r²SCAN, harmonic, at constant volume predicts that yttrium dialuminide (YAl$_2$) (#227) has a harmonic heat capacity at 298 K by r2SCAN of 68.4 J/(mol K).
PBEsol, quasi-harmonic to first order, at constant pressure, with the electrons' part, if any predicts that YBS$_3$ (#33) has a heat capacity at constant pressure at 300 K by PBEsol of 103.0 J/(mol K).
PBEsol, harmonic predicts that NbSb (#194) (element: Sb) has a ratio of the lowest phonon gap's upper edge to its lower (1 if there is no gap) by PBEsol of 1, a zero-point energy by PBEsol of 30.4 meV per atom, a vibrational entropy at 298 K by PBEsol of 65.8 J/(mol K), a harmonic heat capacity at 298 K by PBEsol of 47.2 J/(mol K), a mean frequency of Sb's vibrations by PBEsol of 156 cm⁻¹ and a root-mean-square displacement of Sb along one axis at 298 K by PBEsol of 0.062 Å.
PET-OMAD-S (machine-learned potential) predicts that zircon-type lutetium orthovanadate (LuVO4) (#141) (at p = 6 GPa) has a lowest optical phonon at the zone centre (negative if imaginary) of 74.71 cm⁻¹, a mean linear thermal expansion coefficient at 300 K of 12.33 10⁻⁶/K, a mean Grüneisen parameter at 300 K of 2.452, a heat capacity at constant pressure at 300 K of 116.70 J/(mol K) and an entropy at 298.15 K of 130.68 J/(mol K). Measurements on LuVO4 (zircon, I41/amd) at ambient pressure find a linear thermal expansion coefficient of 6.34 10⁻⁶/K (298 to 1273 K, average over axes, high-temperature XRD).
PET-OMAD-S (machine-learned potential) predicts that sodium yttrium sulfide (NaYS$_2$) (#166) (at p = 1 GPa) has an entropy at 298.15 K of 120.00 J/(mol K).
PET-OMAD-S (machine-learned potential) predicts that CaAl2Si2-type BaCd$_2$As$_2$ (#164) has a lowest optical phonon at the zone centre (negative if imaginary) of 56.12 cm⁻¹, a mean linear thermal expansion coefficient at 300 K of 17.89 10⁻⁶/K, a thermal expansion coefficient across the c axis at 300 K of 13.00 10⁻⁶/K, a thermal expansion coefficient along the c axis at 300 K of 27.65 10⁻⁶/K, a mean Grüneisen parameter at 300 K of 1.674 and a heat capacity at constant pressure at 300 K of 124.75 J/(mol K).
PBEsol predicts that BeCdSeTe (#25) has a lowest optical phonon at the zone centre (negative if imaginary) of 64.44 cm⁻¹, a mean linear thermal expansion coefficient at 300 K of 7.339 10⁻⁶/K, a mean Grüneisen parameter at 300 K of 0.809, a heat capacity at constant pressure at 300 K of 91.12 J/(mol K) and an entropy at 298.15 K of 140.44 J/(mol K).
r²SCAN, harmonic gives dimolybdenum nitride (Mo$_2$N) (#194) a ratio of the lowest phonon gap's upper edge to its lower (1 if there is no gap) by r2SCAN of 1.36, a zero-point energy by r2SCAN of 56.6 meV per atom and a vibrational entropy at 298 K by r2SCAN of 63.9 J/(mol K).
PBEsol gives LiBeAs (#129) a mean linear thermal expansion coefficient at 300 K of 18.94 10⁻⁶/K, a thermal expansion coefficient across the c axis at 300 K of 17.24 10⁻⁶/K, a mean Grüneisen parameter at 300 K of 1.281, a heat capacity at constant pressure at 300 K of 64.50 J/(mol K) and an entropy at 298.15 K of 68.01 J/(mol K).
PBEsol predicts that zinc indium selenide (ZnIn$_2$Se$_4$) (#82) has a lowest optical phonon at the zone centre (negative if imaginary) of 65.75 cm⁻¹, a mean linear thermal expansion coefficient at 300 K of 8.567 10⁻⁶/K, a mean Grüneisen parameter at 300 K of 0.585, a heat capacity at constant pressure at 300 K of 167.93 J/(mol K) and an entropy at 298.15 K of 279.72 J/(mol K).
PBEsol, harmonic predicts that antiperovskite Sc3InN (Pm-3m) (element: Sc) has a ratio of the lowest phonon gap's upper edge to its lower (1 if there is no gap) by PBEsol of 1.26, a zero-point energy by PBEsol of 46.4 meV per atom, a vibrational entropy at 298 K by PBEsol of 126.5 J/(mol K), a mean frequency of Sc's vibrations by PBEsol of 225 cm⁻¹, a mean force constant of Sc by PBEsol of 147 N/m and a root-mean-square displacement of Sc along one axis at 0 K by PBEsol of 0.0431 Å.
PET-OMAD-S (machine-learned potential) gives Li (Im-3m) a mean linear thermal expansion coefficient at 300 K of 39.24 10⁻⁶/K, a mean Grüneisen parameter at 300 K of 0.837, a heat capacity at constant pressure at 300 K of 23.41 J/(mol K) and an entropy at 298.15 K of 28.10 J/(mol K). When Li (Im-3m) is measured, the linear thermal expansion coefficient is 45 10⁻⁶/K (bcc, 295 K), the Grüneisen parameter is 0.878 (295 K, measured P-V-T equation of state), the heat capacity is 24.41 J/(mol K) (273 to 373 K, mean over 0-100 C) and the standard entropy is 29.09 J/(mol K) (298 K).
PBE gives rocksalt sodium fluoride (NaF) a mean linear thermal expansion coefficient at 300 K of 33.63 10⁻⁶/K, a mean Grüneisen parameter at 300 K of 1.585, a heat capacity at constant pressure at 300 K of 47.68 J/(mol K) and an entropy at 298.15 K of 53.00 J/(mol K). Experiment gives NaF (Fm-3m) a linear thermal expansion coefficient of 32.5 10⁻⁶/K (NaCl structure, 300 K, X-ray), a Grüneisen parameter of 1.57 (298.15 K, thermodynamic), a heat capacity of 45.6 J/(mol K) (291 K) and a standard entropy of 51.3 J/(mol K) (villiaumite).
PBEsol, harmonic predicts that MgRu2P2 (I4/mmm) (element: Mg) has a ratio of the lowest phonon gap's upper edge to its lower (1 if there is no gap) by PBEsol of 1.26, a zero-point energy by PBEsol of 46.7 meV per atom, a vibrational entropy at 298 K by PBEsol of 123.5 J/(mol K), a harmonic heat capacity at 298 K by PBEsol of 109.0 J/(mol K), a mean frequency of Mg's vibrations by PBEsol of 169 cm⁻¹ and a root-mean-square displacement of Mg along one axis at 298 K by PBEsol of 0.109 Å.
PET-OMAD-S (machine-learned potential) gives cubic boron nitride (BN) a mean linear thermal expansion coefficient at 300 K of 1.795 10⁻⁶/K, a mean Grüneisen parameter at 300 K of 0.812, a heat capacity at constant pressure at 300 K of 17.058 J/(mol K) and an entropy at 298.15 K of 7.294 J/(mol K). Measurements on it find a linear thermal expansion coefficient of 1.2 10⁻⁶/K (zinc blende, 300 K) and a heat capacity of 16 J/(mol K) (at 300 K). Measurements on BN (phase not stated) find a standard entropy of 14.81 J/(mol K) (298.15 K).
PBEsol, harmonic gives ullmannite-type IrSbS a ratio of the lowest phonon gap's upper edge to its lower (1 if there is no gap) by PBEsol of 1.19, a zero-point energy by PBEsol of 39.8 meV per atom and a vibrational entropy at 298 K by PBEsol of 84.3 J/(mol K).
a learned potential, harmonic, on a structure that the potential relaxed and DFT didn't gives thallium indium disulfide (TlInS$_2$) (#119) a ratio of the lowest phonon gap's upper edge to its lower (1 if there is no gap) by a learned potential of 1.53, a zero-point energy by a learned potential of 28.4 meV per atom and a vibrational entropy at 298 K by a learned potential of 165.2 J/(mol K).
PBEsol+DMFT at 600 K with a fixed double counting predicts that CoTi2S4 (Fd-3m) (double counting: fixed, kelvin: 600) has a magnetic ions' share of the states at the poorer edge of the gap by DMFT, taken as 0 if there is no gap or a wide band sets it of 0.0 % and an electronic heat capacity coefficient by DMFT of 64.4 mJ/(mol K²).
PBEsol, harmonic, at constant volume predicts that Fe2P-type Pd$_2$Ge has a harmonic heat capacity at 298 K by PBEsol of 71.4 J/(mol K).
r²SCAN+rVV10, harmonic, at constant volume predicts that CsRbPtP$_2$ (#63) has a harmonic heat capacity at 298 K by r2SCAN of 117.0 J/(mol K).
PET-OMat, harmonic, at constant volume, on a structure that the potential relaxed and DFT didn't predicts that Li$_3$LaCrN$_3$ (#148) has a harmonic heat capacity at 298 K by a learned potential of 151.2 J/(mol K).
PBE predicts that KI (Fm-3m) has a mean linear thermal expansion coefficient at 300 K of 45.67 10⁻⁶/K, a mean Grüneisen parameter at 300 K of 1.648, a heat capacity at constant pressure at 300 K of 52.72 J/(mol K) and an entropy at 298.15 K of 109.98 J/(mol K). Experiment gives it a linear thermal expansion coefficient of 37.9 10⁻⁶/K (295 K, compiled room-temperature measurements), a Grüneisen parameter of 1.47 (283 K), a heat capacity of 52.93 J/(mol K) (298 K) and a standard entropy of 106.4 J/(mol K) (298 K).
PBEsol, harmonic, at constant volume gives Zn2AlSbN4 (I-4) (element: Sb) a harmonic heat capacity at 298 K by PBEsol of 144.0 J/(mol K).
PBEsol gives PdRh (#123) a mean linear thermal expansion coefficient at 300 K of 9.123 10⁻⁶/K, a mean Grüneisen parameter at 300 K of 2.308, a heat capacity at constant pressure at 300 K of 50.58 J/(mol K) and an entropy at 298.15 K of 67.30 J/(mol K).
r²SCAN+rVV10, harmonic predicts that vanadium(V) oxide (V$_2$O$_5$) (#11) has a ratio of the lowest phonon gap's upper edge to its lower (1 if there is no gap) by r2SCAN of 1.08, a zero-point energy by r2SCAN of 78.8 meV per atom and a vibrational entropy at 298 K by r2SCAN of 120.4 J/(mol K). When V2O5 (Pmmn) is measured, the standard entropy is 31.3 cal/(mol K) (298.15 K).
r²SCAN+rVV10, harmonic predicts that ZnBeGe$_2$N$_4$ (#31) (element: Ge) has a ratio of the lowest phonon gap's upper edge to its lower (1 if there is no gap) by r2SCAN of 1.27, a zero-point energy by r2SCAN of 89.6 meV per atom, a vibrational entropy at 298 K by r2SCAN of 106.4 J/(mol K), a mean frequency of Ge's vibrations by r2SCAN of 285 cm⁻¹, a mean force constant of Ge by r2SCAN of 454 N/m and a root-mean-square displacement of Ge along one axis at 0 K by r2SCAN of 0.0322 Å.
r²SCAN, harmonic, at constant volume predicts that double perovskite Ba2YSbO6 (Fm-3m) (element: Y) has a harmonic heat capacity at 298 K by r2SCAN of 204 J/(mol K).
PBEsol, harmonic, at constant volume gives PrRuGe (P4/nmm) a harmonic heat capacity at 298 K by PBEsol of 71.1 J/(mol K).
PBEsol, harmonic, at constant volume gives KAgBi$_2$S$_4$ (#166) a harmonic heat capacity at 298 K by PBEsol of 191.2 J/(mol K).
PBEsol predicts that CsCl-type ScCu has a mean linear thermal expansion coefficient at 300 K of 13.14 10⁻⁶/K, a mean Grüneisen parameter at 300 K of 1.580, a heat capacity at constant pressure at 300 K of 49.54 J/(mol K) and an entropy at 298.15 K of 74.68 J/(mol K).
PBEsol, harmonic predicts that Cu3TeS3Cl (R3m) has a vibrational entropy at 298 K by PBEsol of 287.2 J/(mol K), a lowest phonon among the waves that double the cell (negative if imaginary) by PBEsol of 35 cm⁻¹, a highest phonon at Γ without the LO shift by PBEsol of 350 cm⁻¹, a mean phonon frequency by PBEsol of 174 cm⁻¹, a zero-point energy by PBEsol of 32.4 meV per atom and a ratio of the lowest phonon gap's upper edge to its lower (1 if there is no gap) by PBEsol of 1.24. As measured, it has a highest zone-centre phonon of 359 cm⁻¹ (powder, Raman).
r²SCAN, quasi-harmonic to first order, at constant pressure, with the electrons' part, if any predicts that aluminum tetraoxycarbide (Al$_4$CO$_4$) (#36) has a heat capacity at constant pressure at 300 K by r2SCAN of 142.2 J/(mol K).